First-principles data

formula, space group, system, functional, remark, result, measured
PtGaAl, R-3m, (01-12) surface, r²SCAN, -, surface energy 1.13 J/m², -
orthorhombic thallium acetylacetonate, Iba2, -, r²SCAN+rVV10, -, electron density of states mass 2.8 m_e; effective density of conduction states at 300 K 1.2e+20 per cm³; distance to the next conduction band 0.07 eV; hole mass 9.0 m_e; hole density of states mass 13 m_e; effective density of valence states at 300 K 1.2e+21 per cm³, -
cubic TiPdCuAl, F-43m, -, r²SCAN, -, elastic constant (C11) 186 GPa; elastic constant (C12) 149 GPa; elastic constant (C44) 95.7 GPa, -
Mn5Si, P-62m, "neutral Si-on-Mn antisite (next to 9 Mn and 3 Si), 36-atom cell, Mn-rich", PET-OMat-S (machine-learned potential), -, defect formation energy 1.02 eV, -
monoclinic LaGaTiO₅, C2/c, "(110) surface plane, terminated by O over LaGaO, from the bulk band edges", r²SCAN, -, surface electron affinity 2.48 eV, -
hexagonal InGaO3, P63/mmc, -, PBE0, -, lattice constant a 3.316 Å; lattice constant c 12.043 Å, "a = 3.31, c = 12.039 Å (database record of J. Inorg. Nucl. Chem. 30)"
monoclinic RbTl₃U₂S₆, C2/m, -, r²SCAN+rVV10, -, electron mass (along b) 15 m_e, -
ScAl2CON, R-3m, -, r²SCAN with spin–orbit coupling, "The undoped crystal's own electrons and holes change the coefficient by 10 μV/K or more up to 10¹⁹ per cm³ at 600 K and up to 10²⁰ at 900 K, and the second set's often at heavier doping and lower temperature too. Those values hang on the gap, and on giving electrons and holes the same relaxation time. r2SCAN usually makes a gap too narrow. HSE06 gives these bands a gap of 1.08 eV", "undoped Seebeck coefficient (a, 300 K) 413 μV/K; undoped Seebeck coefficient (a, 600 K) 232 μV/K; undoped Seebeck coefficient (a, 900 K) 157 μV/K; undoped Seebeck coefficient (c, 300 K) -895 μV/K; undoped Seebeck coefficient (c, 600 K) -517 μV/K; undoped Seebeck coefficient (c, 900 K) -390 μV/K", -